Simulation summary

According to r²SCAN, BaCa2Mg3 (P4/mmm) has a reflection dip wavelength λ_dip of 720 nm and a dip reflectivity R_dip of 57 %.

At the r2SCAN+rVV10 level, an orthorhombic PaMnSi2(010) slab (Cmcm, No. 63) shows an E_surf of 1.48 J/m².

According to r²SCAN, Zr2Co2In (P4/mbm) has a mean linear thermal expansivity at 1000 K of 9.9 10⁻⁶/K and a mean linear thermal expansivity at 1300 K of 10.0 10⁻⁶/K.

At the r²SCAN level, monoclinic ZrPd2Zn2 (C2/m, No. 12) shows a bare conduction-electron plasma energy Ep of 4.37 eV, a minimum unscreened ħω_p over polarizations of 3.65 eV, a position of the lowest plasmon resonance of 12.90 eV, a negative of the ratio of the real to the imaginary part of the permittivity at 633 nm of 0.06, an opaque-surface solar absorptance α_sol of 43 % and a fraction of daylight transmitted by a 10-nm-thick film of 23 %.

At the optB88-vdW level, alpha-Zr (P63/mmc, No. 194) shows a bulk modulus of 97 GPa. In the lab, it shows a bulk modulus of 93.55 GPa (alpha (hcp), hydrostatic synchrotron XRD in diamond anvil cell).

According to r2SCAN+U, monoclinic Rb3AcPu2O9 (C2, No. 5) has a ΔEf of -2.66 eV atom⁻¹.

At the r2SCAN+rVV10 level, Ag(111) on ZrO2-ended BaZrO3(001) (cubic perovskite structure) (remark: this method failed a lab check: a work of adhesion's change between two substrates) shows an ideal work of separation (W_sep) of 0.820 J/m², a min(W_sep, 2γ_metal) of 0.817 J/m² and a contact angle of 110 degrees.

At the r2SCAN+rVV10 level, Fm-3m Rh(111) on I-42m V3S(110) shows a separation work of 4.62 J/m², a shortest film–substrate distance of 2.46 Å and a work function difference (Rh minus V3S) of 1.69 eV.